compound; space group; system; method; remark; result; experimental value
CaGdNi₂P₂; #194; -; r²SCAN; -; "convex hull distance ΔE_hull 0.0 meV per atom; cohesive energy (E_coh) 4.86 eV atom⁻¹; DOS at the Fermi level 0.34 per eV per atom; γ_band 4.86 mJ/(mol K²); density 5.96 g/cm3"; -
Cs₄Sc₃PaSe₈; #166; -; r2SCAN+rVV10; -; "convex hull distance ΔE_hull 13 meV per atom; cohesive energy (E_coh) 4.54 eV atom⁻¹; DOS at the Fermi level 0.49 per eV per atom; γ_band 18.6 mJ/(mol K²); density 5.34 g/cm3; ΔHf (incl. SOC) -1.777 eV atom⁻¹"; -
Hf₄GeSe₅; #12; -; r²SCAN; -; "convex hull distance ΔE_hull 41 meV per atom; cohesive energy (E_coh) 5.51 eV atom⁻¹; DOS at the Fermi level 0.30 per eV per atom; γ_band 7.1 mJ/(mol K²); density 8.45 g/cm3; ΔHf (incl. SOC) -1.311 eV atom⁻¹"; -
D019 titanium trialuminide (TiAl3); -; -; PET-OMAD-S (machine-learned potential); -; entropy at 298.15 K 93.48 J/(mol K); TiAl3 (I4/mmm): standard entropy 92.4 J/(mol K) (powder, 298.15 K, adiabatic calorimetry)
SrRuTeO₆; #149; -; r²SCAN; -; "CV at 50 K 30.6 J/(mol K); CV at 100 K 72.0 J/(mol K); CV at 200 K 134.1 J/(mol K); CV at 298 K 170.1 J/(mol K); CV at 600 K 207.9 J/(mol K); CV at 1000 K 217.8 J/(mol K)"; -
Zn₃In₂F₈; #12; -; r2SCAN+rVV10; -; "CV at 50 K 83 J/(mol K); CV at 100 K 165 J/(mol K); CV at 200 K 256 J/(mol K); CV at 298 K 290 J/(mol K); CV at 600 K 315 J/(mol K); CV at 1000 K 321 J/(mol K)"; -
V7Ru; I4/mmm; -4.5% uniaxial strain along [001]; PBEsol+DMFT; -; electronic specific-heat coefficient γ 21.488 mJ/(mol K²); -
Bi₂Cr₃O₈; #186; -; r2SCAN+U; -; "convex hull distance ΔE_hull 91 meV per atom; DOS at the Fermi level 0.21 per eV per atom; γ_band 6.4 mJ/(mol K²); density 6.51 g/cm3; ΔHf (incl. SOC) -1.795 eV atom⁻¹"; -
TiRuAl₂; #187; -; r²SCAN; -; entropy at 298.15 K 101.00 J/(mol K); -
Ba₂In; #139; -; r²SCAN; -; "convex hull distance ΔE_hull 25 meV per atom; cohesive energy (E_coh) 2.57 eV atom⁻¹; DOS at the Fermi level 0.52 per eV per atom; γ_band 3.69 mJ/(mol K²); density 4.42 g/cm3"; -
Ta2CoRu5; I4/mmm; at 6 GPa; PBEsol+DMFT; -; electronic specific-heat coefficient γ 26.320 mJ/(mol K²); -
MoCu₃Co₂; #187; -; PBEsol+DMFT; -; electronic specific-heat coefficient γ 84.54 mJ/(mol K²); -
Ba₃ScIrO₆; #167; -; r²SCAN; -; "CV at 50 K 51 J/(mol K); CV at 100 K 113 J/(mol K); CV at 200 K 192 J/(mol K); CV at 298 K 229 J/(mol K); CV at 600 K 261 J/(mol K); CV at 1000 K 270 J/(mol K)"; -
RhIrZnGa; #216; -; r²SCAN; -; "convex hull distance ΔE_hull 0.0 meV per atom; cohesive energy (E_coh) 4.76 eV atom⁻¹; DOS at the Fermi level 0.24 per eV per atom; γ_band 2.24 mJ/(mol K²); density 13.25 g/cm3; ΔHf (incl. SOC) -0.532 eV atom⁻¹"; -
Sc₂MgO; #194; -; r2SCAN, harmonic; -; "upper edge divided by lower edge of the lowest-frequency gap in the r2SCAN phonon spectrum (set to 1 without a gap) 1.06; zero-point energy (r2SCAN) 46.3 meV per atom; phonon entropy at 298 K calculated with r2SCAN 95.6 J/(mol K)"; -
melt-quenched amorphous Ge₀.₀₉Te₀.₇₁S₀.₂; -; -; r2SCAN+rVV10; "a learned potential made the glass; the alloy has partly unmixed"; "S_vib at T = 300 K 5.54 k_B per atom; vibrational zero-point energy 23.2 meV per atom"; -
SbAsP2; Cm; -; r2SCAN+rVV10; -; "CV at 50 K 29.2 J/(mol K); CV at 100 K 55.2 J/(mol K); CV at 200 K 81.2 J/(mol K); CV at 298 K 90.4 J/(mol K); CV at 600 K 97.2 J/(mol K); CV at 1000 K 98.8 J/(mol K)"; -
NiAu₇Zn₄; #2; -; r²SCAN; -; "convex hull distance ΔE_hull 54 meV per atom; cohesive energy (E_coh) 3.00 eV atom⁻¹; DOS at the Fermi level 0.28 per eV per atom; γ_band 8.0 mJ/(mol K²); density 14.62 g/cm3; ΔHf (incl. SOC) -0.135 eV atom⁻¹"; -
CuNiGaF6; P-31c; -; r2SCAN+U; -; "CV at 50 K 40.5 J/(mol K); CV at 100 K 93.6 J/(mol K); CV at 200 K 162.0 J/(mol K); CV at 298 K 190.8 J/(mol K); CV at 600 K 215.1 J/(mol K); CV at 1000 K 221.4 J/(mol K)"; -
SrCaAuSb; #216; -; PBEsol; -; "lowest optical phonon frequency at Γ (imaginary shown as negative) 45.06 cm-1; linear CTE α_avg (300 K) 20.46 ×10⁻⁶ K⁻¹; Grüneisen parameter at 300 K 1.915; constant-pressure heat capacity (Cp) at 300 K 101.08 J/(mol K); entropy at 298.15 K 195.04 J/(mol K)"; -
PdNi2Ge2Si; P4mm; -; PBEsol+DMFT; -; electronic specific-heat coefficient γ 6.576 mJ/(mol K²); -
amorphous As40Te42Se18; -; -; r2SCAN+rVV10; a learned potential made the glass; "S_vib at T = 300 K 5.47 k_B per atom; vibrational zero-point energy 22.3 meV per atom"; -
BaCaNb₂O₆; #225; under 7.5 GPa; PBEsol+DMFT; -; electronic specific-heat coefficient γ 7.55 mJ/(mol K²); -
ZrTi3Co2; Cmcm; -; r²SCAN; -; "convex hull distance ΔE_hull 100 meV per atom; cohesive energy (E_coh) 5.04 eV atom⁻¹; DOS at the Fermi level 0.84 per eV per atom; γ_band 11.88 mJ/(mol K²); density 6.24 g/cm3"; -